PBE0 run on SrZn7Hf8F48 (space group R-3), no spin finished: volume per atom = 16.2 Å^3/atom
GFN1-xTB (tight binding) run on karrooite (magnesium dititanate), +0.8% biaxial strain in the (010) plane finished: volume per atom = 10.0 Å^3/atom [experimental value: unstrained MgTi2O5 (Cmcm): volume 11.37 Å³/atom (diffraction)]